hexagonal Yb$_{5}$Ru$_{19}$P$_{12}$ [No. 189] was studied in r2SCAN, where its magnetic moment equals 0.1 Bohr magnetons per atom.

rhombohedral BS [No. 160] was studied in r2SCAN+rVV10, where its m$_{h}$* (ab plane) equals 2.2 mₑ and its m*$_{h}$,∥c equals 0.26 mₑ. Experiment gives it a hole mass of 0.93 m_e (in the basal plane, 295 K, micro-ARPES).

orthorhombic SrRh$_{2}$SiGe [No. 42] (Fmm2-ordered) was studied in PBEsol, where its volume per atom equals 18 Å^3/atom.

Chevrel-phase YMo$_{6}$Se$_{8}$ was studied in r2SCAN+DMFT at 600 K with a fixed double counting, where its percentage of magnetic-ion-derived states at the poorer edge of the DMFT gap E$_{g}$, reported as 0 if E$_{g}$ is zero or set by a wide band equals 0.00 %.

Within r2SCAN, Sc4Rh2PtSn [R-3m] is found to have an Im ε$_{inter}$ at ħω = 0.5 eV of 112, an Im ε$_{inter}$ at ħω = 0.75 eV of 47, an Im ε$_{inter}$ at ħω = 1 eV of 27, an Im ε$_{inter}$ at ħω = 1.25 eV of 16, an Im ε$_{inter}$ at ħω = 1.5 eV of 10 and an Im ε$_{inter}$ at ħω = 2 eV of 6.8.

hexagonal ordered ScP$_{0.5}$As$_{0.5}$ [No. 194] was studied in SCAN, where its E$_{f}$ equals -1.6 eV/atom.

Within r2SCAN+rVV10, triclinic CoSc$_{6}$Br$_{10}$ [No. 2] is found to have a formation energy relative to the convex hull of 3 meV atom⁻¹, a crystal binding energy relative to isolated atoms of 4.31 eV/atom and a mass per unit volume of 4.24 g/cm3.

Within HSE06, triclinic Sn$_{3}$SiO$_{4}$(PO$_{4}$)$_{2}$ [No. 1] is found to have a computed energy gap of 5.1 eV.